Task: estimate the a Pourbaix diagram (r2SCAN+U, with tabulated energies of ions and oxides) result for Cd₂Mn₃O₈ [C2/m, monoclinic].
Answer: largest share of its atoms other than O and H that dissolve or leave as gas at pH 14 from 0.6 to 1.5 V 100 %, volume of the solids with oxygen that it turns into where it is least stable at pH 14 from 0.6 to 1.5 V, over its own 0.00 and largest driving force to decompose in water at pH 14 from 0.6 to 1.5 V 0.08 eV per atom